Calculated properties

manganese aluminate spinel [Fd-3m] by vdW-DF2 -> bulk modulus B 171 GPa [experiment: bulk modulus = 200 GPa (single crystal, Brillouin scattering)]
Mg3Zr2NbN6 [C2/m] by DFT (r2SCAN) -> bulk modulus B 200 GPa
Sc2TiN3 [I4/mmm] by SevenNet-l3i5 (machine-learned potential) -> bulk modulus B 228 GPa
Pb2Ti3O8 [C2/m] by DFT (r2SCAN) -> bulk modulus B 76 GPa
CuPtS4 [C2/c] by r2SCAN+rVV10 -> bulk modulus B 30 GPa
La3In3ZrTe8 [R-3m], on the lattice of Y3In3ZrTe8 by DFT (r2SCAN) -> bulk modulus B 30 GPa
Fe4Pd5 [I4/mmm] by MACE-MPA-0 (machine-learned potential) (remark: doubtful: the cell is unstable against strain in DFT) -> bulk modulus B 162 GPa
TiMnPtAl [F-43m] by DFT (r2SCAN) -> bulk modulus B 208 GPa
Ag3MnSc3S8 [R-3m] by DFT (r2SCAN) -> bulk modulus B 69 GPa
CdSnI4 [P-3m1] by r2SCAN+rVV10 -> bulk modulus B 17 GPa
MnNb3S6 [P6322] by DFT (r2SCAN) -> bulk modulus B 75 GPa
Ca3RhIn3Ge2 [P-62m] by DFT (r2SCAN) -> bulk modulus B 65 GPa
monoclinic arsenic telluride by LAK -> bulk modulus B 18 GPa [experiment: bulk modulus = 24 GPa (powder, high-pressure X-ray diffraction)]
Nb2CoIrSi2 [P-4m2], 1 + 1 superlattice by hybrid DFT (HSE06) -> bulk modulus B 222 GPa
Mg2ZnN2 [I4/mmm] by DFT (r2SCAN) -> bulk modulus B 121 GPa
Ba4Mn2TaSbO11F [Cmc21] by DFT (r2SCAN) -> bulk modulus B 114 GPa
Mg4CuAu [I422] by DFT (r2SCAN) -> bulk modulus B 66 GPa
Zr4NbC5 [I4/mmm] by hybrid DFT (HSE06) -> bulk modulus B 255 GPa
Cu4FeSe4 [I-42m] by DFT (r2SCAN) -> bulk modulus B 70 GPa
YSnOSe2 [P4/nmm] by r2SCAN+rVV10 -> bulk modulus B 57 GPa
Ag5Pt4Ni [Pmmm] by DFT-PBEsol -> bulk modulus B 183 GPa
Aurivillius-phase Bi2W2O9 [Pbcn] by DFT (r2SCAN) -> bulk modulus B 68 GPa
Li2BaBi2 [P4/nmm] by DFT (r2SCAN) -> bulk modulus B 31 GPa
Ba3Mg4In4 [Immm] by DFT (r2SCAN) -> bulk modulus B 31 GPa
bismuth titanate [Cc] by DFT (r2SCAN) -> bulk modulus B 83 GPa
CaFe2(PO4)2(OH) [Pbam] by r2SCAN+U -> bulk modulus B 109 GPa
TiCrAlC [P63mc] by DFT (r2SCAN) -> bulk modulus B 137 GPa
BaSrAuN [Cmcm] by r2SCAN+rVV10 -> bulk modulus B 49 GPa
zinc-blende gallium antimonide by PET-OMat-S (machine-learned potential) -> bulk modulus B 46 GPa [experiment: bulk modulus = 56 GPa (zincblende)]
Rh8CoNi [P2/m] by DFT-PBEsol -> bulk modulus B 279 GPa
zinc-blende mercury selenide by optB86b-vdW -> bulk modulus B 47 GPa [experiment: bulk modulus = 51.6 GPa (zinc blende, high-pressure elastic constant measurement)]
NiInTeO6 [P42nm] by r2SCAN+U -> bulk modulus B 165 GPa